| formula | symmetry | case | method | remark | result | expt. |
|---|---|---|---|---|---|---|
| iron cobalt boride (FeCo2B) | Pnma, orthorhombic | (110) slab | RPBE | on (110), with the saddle 0.30 eV below the gas | RPBE activation energy for H2S dissociation from the gas phase 0.00 eV | - |
| NaLi2LaBi2 intermetallic | P-3m1, trigonal | - | M08-HX | - | theoretical Eg 2.72 eV | - |
| Ca2IrAu3Ga4 intermetallic | P-4m2, tetragonal | - | DFT-r2SCAN | - | Vzz at the Ca nucleus 0.85 ×10²¹ V/m²; asymmetry parameter η of the Ca EFG tensor 0.57; magnitude of CQ(Ca) 0.836 MHz; highest-frequency Ca NQR line 0.173 MHz | - |
| CaMg3O4 | Cmmm | at 300 K | DFT-r2SCAN | - | lattice thermal conductivity (kL) 14 W/(m K); isotopically pure lattice thermal conductivity 15 W/(m K); lattice thermal conductivity at a grain size of 100 nm 10 W/(m K); thermal diffusivity α (lattice only) 4.7 mm²/s; constant-volume heat capacity 3.08 MJ/(m³ K); heat-capacity-weighted anharmonic linewidth-to-frequency ratio in percent 1.9 | - |
| CaLaPdGa | Amm2 | - | DFT-r2SCAN | - | mean atoms-in-molecules (AIM) charge on Ca 1.32 e; mean atoms-in-molecules (AIM) charge on La 1.31 e; mean atoms-in-molecules (AIM) charge on Pd -1.53 e; mean atoms-in-molecules (AIM) charge on Ga -1.10 e | - |
| zircon-type ScVO4 | I41/amd, tetragonal | -3.6% uniaxial strain along [001] | vdW-DF3-opt2 | - | theoretical smallest direct gap 2.692 eV | unstrained ScVO4 (I41/amd): optical gap 3.49 eV (77 K, lowest band of the luminescence excitation spectrum) |
| VS | Pnma | -1% biaxial strain in the (001) plane | DFT-r2SCAN | - | softest optical mode frequency at q = 0 (negative if unstable) 135.5 1/cm | - |
| Y15Bi4Mg5AsSe15 | Pmm2, orthorhombic | - | r2SCAN+rVV10, for the best-conducting or the mean polarisation | - | lowest plasmon excitation energy (polarization-averaged or polarized along the best-conducting direction) 1.59 eV | - |
| Sr2SBr2 | R-3m | - | r2SCAN+rVV10 | - | formation energy -2.54 eV per atom | - |
| K2CdBr4 | P21 | - | r2SCAN+rVV10 | - | conduction-band effective mass along b 0.43 m0; effective mass of electrons at an angle of 8° to the crystallographic c axis 0.45 m0; conduction-band effective mass 8° off the bc-plane normal 0.51 m0 | - |
| scandium ruthenium telluride (Sc6RuTe2) | P-62m, hexagonal | - | PBEsol+DMFT at 600 K with a fixed double counting, paramagnetic | - | Eg (DMFT, paramagnetic) 0.0 eV; DMFT mass enhancement 1/Z 1.00; DMFT Sommerfeld coefficient per mole of formula units 22.0 mJ/(mol K²); largest unscreened (instantaneous) local moment along one axis within DMFT 1.47 Bohr magnetons; largest long-lived local moment of the paramagnet along a single axis from dynamical mean-field theory 0.10 Bohr magnetons | - |
| Ta3Nb4 intermetallic | I4/mmm, tetragonal | - | PET-OMat-S (machine-learned potential) | without LO-TO splitting | highest phonon wavenumber at q = 0 (without LO–TO splitting) 192 1/cm | - |